DFT results

evGW0@r2SCAN predicts that MgIn2Se4 [I422] has a calculated E$_{g}$ of 0.75 eV.
hybrid DFT (HSE06) predicts that BaMg$_{4}$O$_{5}$ [C2/m] has a calculated E$_{g}$ of 4.22 eV.
hybrid DFT (HSE06) gives PbTi$_{2}$O$_{6}$ [C2/m] a calculated E$_{g}$ of 2.23 eV.
hybrid DFT (HSE06) predicts that KGaSiS$_{4}$ [I$\bar{4}$] (I$\bar{4}$-ordered, unlike-pair fraction 33%) has a calculated E$_{g}$ of 3.74 eV.
DFT (r2SCAN) predicts that Ca$_{2}$Pt$_{4}$Ga$_{3}$Ge [P$\bar{4}$m2] has a calculated E$_{g}$ of 0.00 eV.
hybrid DFT (HSE06) predicts that Sc$_{3}$C$_{2}$F [Immm] has a calculated E$_{g}$ of 0.30 eV.
DFT (PBEsol) predicts that ordered Ba$_{0.25}$Ca$_{0.75}$S [Cmmm] has a calculated E$_{g}$ of 1.97 eV.
hybrid DFT (HSE06) gives La$_{2}$CuScS$_{5}$ [Pnma] a calculated E$_{g}$ of 1.35 eV.
hybrid DFT (HSE06) gives Sc$_{3}$UCo$_{6}$Ge$_{2}$ [P3m1] (+2% (0001) biaxial strain) a calculated E$_{g}$ of 0.00 eV.
hybrid DFT (HSE06) predicts that Cs$_{2}$Ce$_{2}$PaSe$_{6}$ [C2/m] has a calculated E$_{g}$ of 2.13 eV.
hybrid DFT (HSE06) gives BaCd2 [Fd-3m] a calculated E$_{g}$ of 0.00 eV.
hybrid DFT (HSE06) gives Li$_{2}$YLuS$_{4}$ [I$\bar{4}$m2] a calculated E$_{g}$ of 2.95 eV.
r2SCAN+D3(BJ) gives CSe$_{2}$ [Cmce] (at 3 GPa) a calculated E$_{g}$ of 1.42 eV.
hybrid DFT (HSE06) predicts that the (001) surface of TaNi$_{4}$P$_{2}$ [P4$_{2}$/mnm] (slab thickness = 5.2 Å) has a calculated E$_{g}$ of 0.00 eV.
DD-r2SCANH with spin-orbit coupling predicts that sulvanite-type Cu$_{3}$TaSe$_{4}$ has a calculated E$_{g}$ of 2.60 eV. Experiment gives it a band gap of 2.36 eV (powder, optical measurement).
HSE06+D3 predicts that C4H8CuN2O4 [P21/c] has a calculated E$_{g}$ of 3.97 eV.
hybrid DFT (HSE06) gives ScPaBr6 [C2/m] a calculated E$_{g}$ of 1.09 eV.
hybrid DFT (HSE06) gives TlCuPu$_{2}$Se$_{4}$ [Cmcm] a calculated E$_{g}$ of 1.40 eV.
hybrid DFT (HSE06) predicts that CuMn2O4 [Imma] has a calculated E$_{g}$ of 0.26 eV.
DFT-LDA gives Ba3STeSe [P2/c] (SL with (m, n) = (2, 2)) a calculated E$_{g}$ of 1.57 eV.
DFT (PBEsol) gives Cs3F2Br [P-3m1] (-3% biaxial strain in the (10-10) plane) a calculated E$_{g}$ of 4.35 eV.
hybrid DFT (HSE06) predicts that the (001) surface of PtS2 [Fd-3m] (12.5 Å film) has a calculated E$_{g}$ of 0.86 eV. Measurements on bulk PtS2 (P-3m1) find a band gap of 0.95 eV.
hybrid DFT (HSE06) predicts that Mo$_{2}$RhCo [I4/mmm] has a calculated E$_{g}$ of 0.00 eV.
hybrid DFT (HSE06) predicts that BaMn2As2 [I4/mmm] has a calculated E$_{g}$ of 1.05 eV. Measurements on it find a band gap of 0.86 eV (single crystal, infrared transmission).
hybrid DFT (HSE06) gives C$_{12}$H$_{22}$Er$_{2}$O$_{23}$ [P1] (remark: 4f levels left out) a calculated E$_{g}$ of 6.41 eV.
hybrid DFT (HSE06) predicts that InSn [P21/m] has a calculated E$_{g}$ of 0.00 eV. Measurements on InSn (phase not stated) find a band gap of 0 eV (a metal, no gap).
hybrid DFT (HSE06) gives Ba$_{3}$Ni$_{6}$V$_{2}$O$_{8}$(AsO$_{4}$)$_{4}$ [P1] a calculated E$_{g}$ of 4.55 eV.
hybrid DFT (HSE06) predicts that kesterite-type ZnAg2GeS4 has a calculated E$_{g}$ of 2.15 eV. Measurements on ZnAg2GeS4 (tetragonal, I-42m) find a band gap of 2.5 eV.
hybrid DFT (HSE06) predicts that CoAl$_{3}$O$_{6}$ [R3] has a calculated E$_{g}$ of 4.83 eV.
hybrid DFT (HSE06) predicts that ThTe$_{4}$ [I422] has a calculated E$_{g}$ of 0.27 eV.
DFT (PBEsol) gives the (11$\bar{2}$0) surface of YPt$_{2}$Ga [P6$_{3}$/mmc] (slab thickness = 10.8 Å) a calculated E$_{g}$ of 0.00 eV.
hybrid DFT (HSE06) predicts that Cs3U3SnS8 [R-3m] has a calculated E$_{g}$ of 0.74 eV.